Computed values

- MgPdPt2O6 (No. 65), Mg-site Fe, atomic chemical potentials pinned by the products of host decomposition: r2SCAN with HSE06 band edges formation energy with Fermi level in mid gap 1.14 eV
- Mg2AgAlTe4 (No. 121): PBEsol bulk modulus 42 GPa
- TlHfH2Cl8 (C2/m): r2SCAN+rVV10 states at Fermi level with spin-orbit coupling 0.13 per eV per atom
- KNaZn3O4 (No. 8): r2SCAN electron effective mass 0.29 m_e
- Ba2InO3Br (No. 129), at a temperature of 300 K: r2SCAN lattice thermal conductivity (a) 2.5 W/(m K), lattice thermal conductivity (b) 2.5 W/(m K), lattice thermal conductivity (c) 0.76 W/(m K)
- TiCoRhCu (No. 47): r2SCAN absorption of a small sphere in water (400 to 700 nm) 7.8 μm²/μm³, absorption of a small sphere in water (700 to 1350 nm) 2.2 μm²/μm³
- GeSiTe (No. 63): r2SCAN+D4 volume 27 Å³/atom
- La2MgCu3Ge4 (No. 115): r2SCAN resistivity times mean free path along worst axis 35.4 ×10⁻¹⁶ Ω m²
- Zn2Si (No. 225), under biaxial strain of +2% in the (001) plane, other dimensions fixed: r2SCAN lowest optical phonon at the zone centre (negative if imaginary) 122.7 cm⁻¹
- β-WB (Cmcm): r2SCAN density 15.62 g/cm³, cohesive energy 7.44 eV/atom, states at Fermi level 0.381 per eV per atom [lab value: density = 16 g/cm³ (β); WB (tetragonal, I41/amd): cohesive energy = 7.73 eV per atom (atomization energy from thermochemical data at 298 K)]
- RaH2 (P63/mmc): r2SCAN shifted to the HSE06 gap refractive index at long wavelengths 2.06, electronic permittivity 4.23, refractive index at 589 nm 2.14, birefringence at long wavelengths 0.043, birefringence at 589 nm 0.048, Abbe number 16
- pyrite-type OsO2: r2SCAN (remark: without LO-TO splitting) highest zone-center phonon 629 cm-1 [lab value: OsO2 (P42/mnm): highest zone-centre phonon = 725 cm⁻¹ (single crystal, 295 K, Raman)]